DFT results

Q: What does r²SCAN give for CaLa2Cu3 (P4/mmm)?
A: The energy above hull is 73 meV/atom, the cohesive energy is 3.68 eV/atom, the states at Fermi level is 0.76 per eV per atom, the unenhanced Sommerfeld coefficient is 10.80 mJ/(mol K²) and the density is 5.96 g/cm³.

Q: What does r2SCAN+rVV10 give for a-Ge5Se31Te64 (remark: a learned potential made the glass)?
A: The vibrational entropy at 300 K is 5.88 k_B per atom and the zero-point energy is 19.2 meV/atom.

Task: estimate the PBEsol+DMFT result for TiMoCo3Pt3 (P-4m2).
Answer: electronic heat capacity coefficient γ 56.656 mJ/(mol K²)

Q: What does PBEsol+DMFT give for Cr5Ge3 (I4/mcm)?
A: The electronic heat capacity coefficient γ is 24.896 mJ/(mol K²).

Q: What does r²SCAN give for Ba2MgF6 (P-3m1)?
A: The vibrational entropy (50 K) is 21.6 J/(mol K), the vibrational entropy (100 K) is 74.7 J/(mol K), the vibrational entropy (200 K) is 174.6 J/(mol K), the vibrational entropy (298 K) is 249.3 J/(mol K), the vibrational entropy (600 K) is 396.0 J/(mol K) and the vibrational entropy (1000 K) is 508.5 J/(mol K).

Q: What does r²SCAN give for LiY5S6 (C2/m)?
A: The energy above hull is 3 meV/atom, the cohesive energy is 5.56 eV/atom, the states at Fermi level is 0.35 per eV per atom, the unenhanced Sommerfeld coefficient is 10.0 mJ/(mol K²) and the density is 4.29 g/cm³.

Q: What does PET-OMAD-S (machine-learned potential) give for NiPd3O4 (Fmmm)?
A: The mean linear thermal expansion coefficient at 300 K is 5.827 10⁻⁶/K, the mean Grüneisen parameter at 300 K is 1.043, the heat capacity at constant pressure at 300 K is 154.16 J/(mol K) and the entropy at 298.15 K is 157.44 J/(mol K).

Task: estimate the r²SCAN result for Ca2LaZn6 (P6/mmm).
Answer: energy above hull 28 meV/atom, cohesive energy 2.20 eV/atom, states at Fermi level 0.66 per eV per atom, unenhanced Sommerfeld coefficient 14.04 mJ/(mol K²) and density 5.09 g/cm³

Q: What does r²SCAN give for Mg3Zr5 (Pmm2)?
A: The energy above hull is 54 meV/atom, the cohesive energy is 4.16 eV/atom, the states at Fermi level is 0.77 per eV per atom, the unenhanced Sommerfeld coefficient is 14.56 mJ/(mol K²) and the density is 4.78 g/cm³.

Q: What does r²SCAN give for Y2RhGeSi (C2/m)?
A: The energy above hull is 24 meV/atom, the cohesive energy is 5.51 eV/atom, the states at Fermi level is 0.43 per eV per atom, the unenhanced Sommerfeld coefficient is 5.05 mJ/(mol K²) and the density is 6.33 g/cm³.

Q: What does r²SCAN give for α-Na2MgPb?
A: The energy above hull is 0.0 meV/atom, the cohesive energy is 1.92 eV/atom, the states at Fermi level is 0.016 per eV per atom, the unenhanced Sommerfeld coefficient is 0.16 mJ/(mol K²), the density is 4.05 g/cm³ and the formation energy with spin-orbit coupling is -0.265 eV/atom.

Task: estimate the r²SCAN result for AgGa2Al6 (C2/c).
Answer: energy above hull 140 meV/atom, cohesive energy 3.21 eV/atom, states at Fermi level 0.36 per eV per atom, unenhanced Sommerfeld coefficient 7.74 mJ/(mol K²) and density 4.28 g/cm³

Q: What does r²SCAN give for Ti3Co2Ni (P-3m1)?
A: The energy above hull is 34 meV/atom, the cohesive energy is 5.06 eV/atom, the states at Fermi level is 0.66 per eV per atom, the unenhanced Sommerfeld coefficient is 9.36 mJ/(mol K²) and the density is 6.61 g/cm³.

Q: What does PBEsol+DMFT give for the (11-20) surface of Ti3CoS6 (R-3) (5.7 Å film)?
A: The electronic heat capacity coefficient γ is 38.79 mJ/(mol K²).

Task: estimate the r²SCAN result for Ni4SnSb12 (Im-3).
Answer: energy above hull 73 meV/atom, cohesive energy 3.15 eV/atom, states at Fermi level 0.55 per eV per atom, unenhanced Sommerfeld coefficient 22.1 mJ/(mol K²), density 7.62 g/cm³ and formation energy with spin-orbit coupling -0.062 eV/atom

Task: estimate the r2SCAN+rVV10 result for Ba2RhZnN (P21/m).
Answer: energy above hull 92 meV/atom, cohesive energy 3.82 eV/atom, states at Fermi level 0.21 per eV per atom, unenhanced Sommerfeld coefficient 2.45 mJ/(mol K²) and density 5.89 g/cm³

Task: estimate the r2SCAN+rVV10 result for a-In0.85Si0.15O1.575 (remark: a learned potential made the glass).
Answer: vibrational entropy at 300 K 2.54 k_B per atom and zero-point energy 67.4 meV/atom

Task: estimate the r2SCAN+rVV10 result for Sr5Bi2O2 (P4/mmm).
Answer: vibrational entropy (50 K) 57.6 J/(mol K), vibrational entropy (100 K) 146.7 J/(mol K), vibrational entropy (200 K) 272.7 J/(mol K), vibrational entropy (298 K) 355.5 J/(mol K), vibrational entropy (600 K) 507.6 J/(mol K) and vibrational entropy (1000 K) 621.0 J/(mol K)

Q: What does r²SCAN give for NbMnNi6 (P4/mmm)?
A: The energy above hull is 16 meV/atom, the cohesive energy is 4.92 eV/atom, the states at Fermi level is 0.53 per eV per atom, the unenhanced Sommerfeld coefficient is 10.08 mJ/(mol K²) and the density is 8.92 g/cm³.

Q: What does r²SCAN give for Y2SiO4S (Pbcm)?
A: The isochoric heat capacity (50 K) is 20.8 J/(mol K), the isochoric heat capacity (100 K) is 64.0 J/(mol K), the isochoric heat capacity (200 K) is 120.0 J/(mol K), the isochoric heat capacity (298 K) is 148.0 J/(mol K), the isochoric heat capacity (600 K) is 181.6 J/(mol K) and the isochoric heat capacity (1000 K) is 192.0 J/(mol K).

Task: estimate the r2SCAN+rVV10 result for Cd3Te2S (P3m1).
Answer: isochoric heat capacity (50 K) 70.2 J/(mol K), isochoric heat capacity (100 K) 113.4 J/(mol K), isochoric heat capacity (200 K) 138.0 J/(mol K), isochoric heat capacity (298 K) 144.0 J/(mol K), isochoric heat capacity (600 K) 148.2 J/(mol K) and isochoric heat capacity (1000 K) 149.4 J/(mol K)

Task: estimate the r2SCAN, harmonic result for Cs2Te2 (Pbam).
Answer: ratio of the lowest phonon gap's upper edge to its lower (1 if there is no gap) by r2SCAN 1.82, zero-point energy by r2SCAN 11.9 meV per atom and vibrational entropy at 298 K by r2SCAN 230.4 J/(mol K)

Q: What does PBEsol+DMFT give for CuInNiSn2 (P3m1)?
A: The electronic heat capacity coefficient γ is 5.325 mJ/(mol K²).

Q: What does GGA-PBEsol give for zinc blende GaN (F-43m) (6 GPa)?
A: The mean linear thermal expansion coefficient at 300 K is 3.097 10⁻⁶/K, the mean Grüneisen parameter at 300 K is 0.761, the heat capacity at constant pressure at 300 K is 34.80 J/(mol K) and the entropy at 298.15 K is 32.06 J/(mol K).
When GaN (2H, P63mc) at ambient pressure is measured, the linear thermal expansion coefficient is 5.6 10⁻⁶/K. When GaN (P63mc) at ambient pressure is measured, the heat capacity is 35.16 J/(mol K) (300 K, handbook value) and the standard entropy is 36.5 J/(mol K) (powder, 298 K, heat-capacity calorimetry).